Calculations on PNbO<sub>4</sub> (I4<sub>1</sub>/a, no. 88) with PBEsol yield an average volume per atom of 9.6 Å^3/atom. With PBEsol, we obtain for Si5C3 (R3m) (-1% uniaxial strain along [0001]) an average volume per atom of 12.2 Å^3/atom. With r2SCAN, we obtain for Mo<sub>2</sub>ThO<sub>8</sub> (P4/mcc, no. 124) an average volume per atom of 18.6 Å^3/atom. In the lab, Mo2ThO8 (Pbca) shows a volume of 16.53 Å³/atom (diffraction). Calculations on BaPtSb (P-6m2) with r²SCAN+rVV10 yield an average volume per atom of 29.4 Å^3/atom. Calculations on Y<sub>3</sub>ONTe<sub>2</sub> (Pnma, no. 62) with r2SCAN yield an average volume per atom of 23.4 Å^3/atom. With r2SCAN, we obtain for Ni7Al3 (C2/m) an average volume per atom of 11.1 Å^3/atom. Calculations on Ce3Rh2Ge2 (Pbcm) with r2SCAN yield an average volume per atom of 21.9 Å^3/atom. Calculations on Ga<sub>2</sub>Cu<sub>5</sub>Pt (Pbam, no. 55) with r2SCAN yield an average volume per atom of 12.7 Å^3/atom. Calculations on Sc<sub>3</sub>LiI<sub>8</sub> (R-3m, no. 166) with r²SCAN+rVV10 yield an average volume per atom of 34.1 Å^3/atom. Calculations on NaC4N3 (P-1) with r2SCAN yield an average volume per atom of 15.5 Å^3/atom. With PET-OMat-S (machine-learned potential), we obtain for VZnHgGa (Pmmm) an average volume per atom of 16.3 Å^3/atom. With PET-OMat-S (machine-learned potential), we obtain for In<sub>4</sub>GaAs<sub>2</sub>Bi<sub>3</sub> (R3m, no. 160) an average volume per atom of 34.6 Å^3/atom. With r2SCAN, we obtain for Ga<sub>4</sub>Au<sub>2</sub>Y (Pnma, no. 62) an average volume per atom of 18.4 Å^3/atom. Calculations on HgF2 (Pnma) with TM yield an average volume per atom of 12.9 Å^3/atom. As measured, HgF2 (Fm-3m) has a volume of 14.17 Å³/atom (diffraction). With r2SCAN, we obtain for PbZnCu<sub>2</sub>Se<sub>4</sub> (I-42m, no. 121) an average volume per atom of 23.9 Å^3/atom. With PET-OMat-S (machine-learned potential), we obtain for Nb<sub>2</sub>CrCN<sub>2</sub> (Immm, no. 71) an average volume per atom of 10.6 Å^3/atom. With r2SCAN, we obtain for Sn<sub>8</sub>AuAg (C222, no. 21) (-2% (100) biaxial strain) an average volume per atom of 25.3 Å^3/atom. Calculations on SrTl2Se2O8 (R-3m) with SevenNet-0 (machine-learned potential) yield an average volume per atom of 18.1 Å^3/atom. Calculations on Zn<sub>2</sub>STe (P3m1, no. 156) with Stillinger-Weber (force field) yield an average volume per atom of 24.1 Å^3/atom. With r²SCAN+U, we obtain for Ni<sub>2</sub>FeO<sub>5</sub>B (Cmcm, no. 63) an average volume per atom of 9.4 Å^3/atom. As measured, Ni2FeO5B (Pbam) has a volume of 9.38 Å³/atom (diffraction). Calculations on Co2HTeO6 (P1) with r²SCAN+U yield an average volume per atom of 10.7 Å^3/atom. With PBEsol, we obtain for ZnSbO2I (P21/m) an average volume per atom of 20.3 Å^3/atom. Calculations on InGe<sub>2</sub>Bi (I-42d, no. 122) with r²SCAN+rVV10 yield an average volume per atom of 30.4 Å^3/atom. Calculations on Ni<sub>2</sub>KSe<sub>2</sub> (I4/mmm, no. 139) with LDA yield an average volume per atom of 18.3 Å^3/atom. In the lab, it shows a volume of 20.49 Å³/atom (diffraction). With r2SCAN, we obtain for YRu2Al2B (P4/mmm) an average volume per atom of 15.8 Å^3/atom. With HSE06, we obtain for Ti<sub>2</sub>ZrLuP<sub>2</sub> (I4mm, no. 107) (+1.5% (001) biaxial strain) an average volume per atom of 17.4 Å^3/atom. With r2SCAN, we obtain for Co<sub>2</sub>LaB<sub>2</sub>C (I4/mmm, no. 139) an average volume per atom of 11.7 Å^3/atom. With OFR2, we obtain for PdNiSi4 (R-3m) an average volume per atom of 14.5 Å^3/atom. Calculations on Ag<sub>4</sub>Ca<sub>2</sub>Sr<sub>3</sub> (C2/m, no. 12) with r2SCAN yield an average volume per atom of 32.3 Å^3/atom. Calculations on CoFeY (Imma, no. 74) with r2SCAN yield an average volume per atom of 16.1 Å^3/atom. Calculations on MoPt3Cu2 (P4/mmm) with PBEsol yield an average volume per atom of 13.8 Å^3/atom. Calculations on AlInSc<sub>3</sub>N<sub>5</sub> (R3m, no. 160) (-0.75% (10-10) biaxial strain) with PBEsol yield an average volume per atom of 10.8 Å^3/atom.